- Ba₆Ga₅O (space group R-3c): DFT-r2SCAN molar heat capacity at constant volume at 50 K 163 J/(mol K), molar heat capacity at constant volume at 100 K 246 J/(mol K), molar heat capacity at constant volume at 200 K 283 J/(mol K), molar heat capacity at constant volume at 298 K 292 J/(mol K), molar heat capacity at constant volume at 600 K 298 J/(mol K), molar heat capacity at constant volume at 1000 K 299 J/(mol K)
- Mn₄O₃F₅ (space group Imm2): r²SCAN+U E_above_hull 45 meV atom⁻¹, N(EF) 0.07 per eV per atom, bare linear specific-heat coefficient γb 2.0 mJ/(mol K²), mass per unit volume 4.35 g cm⁻³
- Ta₂MoN₃ (space group R32), under uniaxial strain of -1% in the [0001] direction: PBEsol+DMFT coefficient of the T-linear term in the electronic heat capacity 6.210 mJ/(mol K²)
- AuSbPo (space group C2/c): r²SCAN+rVV10 E_above_hull 0.0 meV atom⁻¹, atomization energy per atom 3.07 eV atom⁻¹, N(EF) 0.05 per eV per atom, bare linear specific-heat coefficient γb 0.33 mJ/(mol K²), mass per unit volume 10.33 g cm⁻³, formation energy with SOC -0.017 eV atom⁻¹
- YbPd₂Ge₂ (space group I4/mmm): DFT-r2SCAN E_above_hull 0.0 meV atom⁻¹, atomization energy per atom 4.36 eV atom⁻¹, N(EF) 0.83 per eV per atom, bare linear specific-heat coefficient γb 9.70 mJ/(mol K²), mass per unit volume 9.62 g cm⁻³, formation energy with SOC -0.765 eV atom⁻¹
- USn3 (space group Pm-3m): DFT-r2SCAN E_above_hull 0.0 meV atom⁻¹, atomization energy per atom 4.06 eV atom⁻¹, N(EF) 0.75 per eV per atom, bare linear specific-heat coefficient γb 7.04 mJ/(mol K²), mass per unit volume 9.67 g cm⁻³, formation energy with SOC -0.247 eV atom⁻¹; vs observed: Sommerfeld coefficient = 168.8 mJ/(mol K²), density = 9.95 g/cm³ (L12), formation enthalpy = -96.6 kJ/mol (298 K)
- Ti5W3In2 (space group P4/mmm): PET-OMat, harmonic, at constant volume, on a structure that the potential relaxed and DFT didn't harmonic heat capacity at 298 K by a learned potential 235 J/(mol K)
- V₃Mn₄Si (space group R-3m): PBEsol+DMFT coefficient of the T-linear term in the electronic heat capacity 27.976 mJ/(mol K²)
- LaCoAl₅ (space group P4/mmm): PBEsol+DMFT coefficient of the T-linear term in the electronic heat capacity 4.823 mJ/(mol K²)
- YNiIn₄ (space group Cmcm): DFT-r2SCAN E_above_hull 19 meV atom⁻¹, atomization energy per atom 3.47 eV atom⁻¹, N(EF) 0.30 per eV per atom, bare linear specific-heat coefficient γb 4.26 mJ/(mol K²), mass per unit volume 7.72 g cm⁻³
- Ta₃Fe₃Ni₃Al₂Ga (space group Imm2): PBEsol+DMFT coefficient of the T-linear term in the electronic heat capacity 43.91 mJ/(mol K²)
- HfRhIrIn (space group F-43m): DFT-r2SCAN E_above_hull 38 meV atom⁻¹, atomization energy per atom 6.12 eV atom⁻¹, N(EF) 0.71 per eV per atom, bare linear specific-heat coefficient γb 6.72 mJ/(mol K²), mass per unit volume 14.5 g cm⁻³, formation energy with SOC -0.785 eV atom⁻¹
- Sr₂ZnBiAs (space group Cmc2₁): r²SCAN+rVV10 molar heat capacity at constant volume at 50 K 62.0 J/(mol K), molar heat capacity at constant volume at 100 K 99.5 J/(mol K), molar heat capacity at constant volume at 200 K 117.0 J/(mol K), molar heat capacity at constant volume at 298 K 121.0 J/(mol K), molar heat capacity at constant volume at 600 K 124.0 J/(mol K), molar heat capacity at constant volume at 1000 K 124.5 J/(mol K)
- Rh₆Zn₂B (space group Fm-3m): DFT-r2SCAN E_above_hull 63 meV atom⁻¹, atomization energy per atom 4.89 eV atom⁻¹, N(EF) 0.73 per eV per atom, bare linear specific-heat coefficient γb 15.48 mJ/(mol K²), mass per unit volume 10.59 g cm⁻³
- CoIr7 (space group Fm-3m): DFT-r2SCAN E_above_hull 1 meV atom⁻¹, atomization energy per atom 6.82 eV atom⁻¹, N(EF) 0.76 per eV per atom, bare linear specific-heat coefficient γb 14.32 mJ/(mol K²), mass per unit volume 20.9 g cm⁻³, formation energy with SOC -0.007 eV atom⁻¹
- CaAl3Si (space group I4mm): DFT-r2SCAN E_above_hull 64 meV atom⁻¹, atomization energy per atom 3.73 eV atom⁻¹, N(EF) 0.44 per eV per atom, bare linear specific-heat coefficient γb 5.15 mJ/(mol K²), mass per unit volume 2.47 g cm⁻³
- Ni₅Ir (space group P-62m): DFT-r2SCAN molar heat capacity at constant volume at 50 K 28.8 J/(mol K), molar heat capacity at constant volume at 100 K 84.6 J/(mol K), molar heat capacity at constant volume at 200 K 127.8 J/(mol K), molar heat capacity at constant volume at 298 K 139.2 J/(mol K), molar heat capacity at constant volume at 600 K 147.0 J/(mol K), molar heat capacity at constant volume at 1000 K 148.8 J/(mol K)
- CdSe (space group R3m): r²SCAN+rVV10 300 K volume 28.49 Å^3/atom, crystal density (300 K) 5.58 g cm⁻³, bulk modulus without zero-point or thermal effects 54 GPa, bulk modulus B at 0 K 53 GPa, bulk modulus B at 300 K 53 GPa, heat capacity Cp at 300 K 48.2 J/(mol K); vs observed: CdSe (P63mc): volume = 28.05 Å³/atom (diffraction), density = 5.74 g/cm³ (300 K), heat capacity = 49.4 J/(mol K) (298 K, experimental value quoted from handbooks); CdSe (wurtzite, P63mc): bulk modulus = 53.7 GPa
- BaBSe₃ (space group C2/m): r²SCAN+rVV10 E_above_hull 108 meV atom⁻¹, atomization energy per atom 4.33 eV atom⁻¹, N(EF) 0.10 per eV per atom, bare linear specific-heat coefficient γb 1.15 mJ/(mol K²), mass per unit volume 4.46 g cm⁻³
- BaPt3Ga4 (space group P4/mmm): DFT-r2SCAN E_above_hull 47 meV atom⁻¹, atomization energy per atom 4.57 eV atom⁻¹, N(EF) 0.43 per eV per atom, bare linear specific-heat coefficient γb 8.16 mJ/(mol K²), mass per unit volume 10.46 g cm⁻³, formation energy with SOC -0.740 eV atom⁻¹
- CaMg₂SbAs (space group P3m1): r²SCAN+rVV10 phonon entropy Sph(50 K) 15.5 J/(mol K), phonon entropy Sph(100 K) 53.5 J/(mol K), phonon entropy Sph(200 K) 119.0 J/(mol K), phonon entropy Sph(298 K) 164.0 J/(mol K), phonon entropy Sph(600 K) 248.0 J/(mol K), phonon entropy Sph(1000 K) 311.0 J/(mol K)
- Ti₇In₃ (space group C2/m): DFT-r2SCAN E_above_hull 30 meV atom⁻¹, atomization energy per atom 4.18 eV atom⁻¹, N(EF) 0.62 per eV per atom, bare linear specific-heat coefficient γb 14.6 mJ/(mol K²), mass per unit volume 6.09 g cm⁻³
- CoAlSi (space group P21/m): PBEsol+DMFT coefficient of the T-linear term in the electronic heat capacity 4.137 mJ/(mol K²)
- BaSe (space group P63/mmc): DFT-PBEsol min. optical phonon freq. at Γ (imag. as negative) 76.95 cm^-1, αV/3 (300 K) 14.86 10⁻⁶/K, CTE perpendicular to c at 300 K 15.08 10⁻⁶/K, linear thermal expansion coefficient parallel to the c axis at 300 K 14.41 10⁻⁶/K, heat-capacity-weighted average of the mode Grüneisen parameters at 300 K 1.462, heat capacity Cp at 300 K 49.86 J/(mol K)
- CaO: r²SCAN, quasi-harmonic to first order, at constant pressure, with the electrons' part, if any heat capacity at constant pressure at 300 K (r2SCAN) 42.8 J/(mol K); vs observed: heat capacity = 42.8 J/(mol K)
- GdNiSb (space group F-43m): DFT-r2SCAN molar heat capacity at constant volume at 50 K 26.7 J/(mol K), molar heat capacity at constant volume at 100 K 55.2 J/(mol K), molar heat capacity at constant volume at 200 K 69.0 J/(mol K), molar heat capacity at constant volume at 298 K 72.3 J/(mol K), molar heat capacity at constant volume at 600 K 74.1 J/(mol K), molar heat capacity at constant volume at 1000 K 74.7 J/(mol K)
- Sr6ZnIn5 (space group Cmmm): DFT-r2SCAN E_above_hull 29 meV atom⁻¹, atomization energy per atom 2.50 eV atom⁻¹, N(EF) 0.52 per eV per atom, bare linear specific-heat coefficient γb 14.8 mJ/(mol K²), mass per unit volume 4.91 g cm⁻³
- geikielite (MgTiO3) (space group R-3): a learned potential, quasi-harmonic to first order, at constant pressure, without any electrons' part, on a structure that the potential relaxed and DFT didn't heat capacity at constant pressure at 300 K by a learned potential 91.5 J/(mol K); vs observed: heat capacity = 91.19 J/(mol K) (298 K)
- Ti₂Pt (space group I4/mmm): DFT-PBEsol min. optical phonon freq. at Γ (imag. as negative) 147.8 cm^-1, αV/3 (300 K) 9.369 10⁻⁶/K, heat-capacity-weighted average of the mode Grüneisen parameters at 300 K 1.964, heat capacity Cp at 300 K 71.82 J/(mol K), S_298.15 99.87 J/(mol K)
- TiVCo₄ (space group F-43m): PBEsol+DMFT coefficient of the T-linear term in the electronic heat capacity 50.022 mJ/(mol K²)
- MoNi₂ (space group P6/mmm): DFT-PBEsol min. optical phonon freq. at Γ (imag. as negative) 100.9 cm^-1, αV/3 (300 K) 8.296 10⁻⁶/K, CTE perpendicular to c at 300 K 8.786 10⁻⁶/K, linear thermal expansion coefficient parallel to the c axis at 300 K 7.315 10⁻⁶/K, heat-capacity-weighted average of the mode Grüneisen parameters at 300 K 1.977, heat capacity Cp at 300 K 71.34 J/(mol K)
- Pd₃SnO₅ (space group P2/m): PET-MAD, harmonic, on a structure that the potential relaxed and DFT didn't upper-to-lower edge frequency ratio of the lowest phonon band gap (machine-learning potential, 1 if no gap) 1.01, zero-point energy from a machine-learned potential 66.2 meV atom⁻¹, MLIP vibrational entropy S_vib at 298 K 178.2 J/(mol K)